Calculated properties

Within HISS, monoclinic ordered Cd₀.₆Zn₀.₄S₀.₂Te₀.₈ [Cm] is found to have a calculated smallest direct gap of 1.988 eV and a hole mass (harmonic mean over directions) of 0.282 m_e. alpha-Y₂Si₂O₇ [P1̄] (uniaxially strained by -0.5% along [001]) was studied in B3PW91, where its calculated smallest direct gap equals 6.988 eV. Within HSE06+D3, monoclinic C₃IN [P2₁/m] (P = 3 GPa) is found to have a calculated smallest direct gap of 3.877 eV. Within mBJ, zinc blende HgS (uniaxially strained by +3.6% along [110]) is found to have a calculated smallest direct gap of 0.551 eV. Measurements on HgS (F-43m) find an optical gap of 0.54 eV (film, absorption edge from transmission and reflection).